Simulation summary

formula; space group; system; theory; remark; result; observed
AlCoMg₁₄O₁₆; No. 47; -; r²SCAN+U; -; spacing between the uppermost valence band and the next one of like spin 0.16 eV; -
AlIn₃Y₁₂; No. 123; -; r²SCAN; -; "G 31.4 GPa; E-modulus 77.6 GPa; Poisson's ratio (μ) 0.24; density 5.21 g cm⁻³; bulk modulus B 49.0 GPa; universal anisotropy index A^U 0.06"; -
MgS2O7; P-1; -; GW (G₀W₀@r²SCAN); -; "calculated lowest direct bandgap 10.11 eV; spectral weight of the quasiparticle peak at the VBM 0.82; QP renormalization factor Z_CBM 0.87"; -
GePt; No. 194; dilute solid solution of arsenic; r²SCAN; -; "solution enthalpy ΔH_sol of arsenic 0.03 eV; ΔH_sol(As) at saturation 0.62 eV; V(cell with one As solute) − V(pristine cell) 1.5 Å^3; heat of solution at saturation minus that from the element 0.59 eV"; -
NbPtTa₂; No. 225; -; rev-vdW-DF2; -; formation energy -0.3 eV/atom; -
melt-quenched amorphous Ni₈₀Si₂₀; -; -; r²SCAN; "a learned potential made the glass; some cells are partly ordered; this method failed its lab check"; κ_lat at T = 300 K 0.94 W/mK; -
Ce₂NiPuS₅; No. 36; -; r²SCAN; -; "spontaneous magnetization 0.36 T; spin polarization at EF 100 %"; -
AuBaCaZn; No. 38; -; r²SCAN; -; volume 31 Å³/atom; -
Ge₄SeTe₃; No. 160; Se 3d5/2 core-level photoemission; HSE; -; binding energy relative to the valence band maximum 53.64 eV; -
B₃CNb₃; No. 63; -; r²SCAN; -; B0 287 GPa; -
AlGe₂NaO₆; No. 15; -; r²SCAN; -; "O 2p electron count per atom (filled states) 5.1; occupied O 2p band centre relative to the VBM -1.94 eV"; -
Ag₂AlCa; No. 166; -; r²SCAN; -; "average QTAIM atomic volume of Ca 15.1 Å^3; average QTAIM atomic volume of Ag 28.4 Å^3; average QTAIM atomic volume of Al 16.8 Å^3"; -
Gd₃La₁₃O₂₄; No. 5; 600 K; r²SCAN; -; "a-axis lattice thermal conductivity 3.1 W/mK; lattice contribution to the b-axis thermal conductivity 3.2 W/mK; c-axis phonon thermal conductivity kph 3.1 W/mK"; -
GaLi₂Pt; No. 216; -; r²SCAN; -; volume 14 Å³/atom; volume 13.97 Å³/atom (diffraction)
Cs₃FrI₄; No. 65; in the unit cell of FrCs₃Br₄; r²SCAN; -; calculated lowest direct band-gap energy E_dir 4.551 eV; -
glassy 49.3PbO–50.7SiO₂ (mol%); -; -; r²SCAN+rVV10; "a learned potential made the glass; this method failed its lab check; its conductivities tend to be low"; Allen-Feldman thermal conductivity at 600 K 0.496 W/mK; -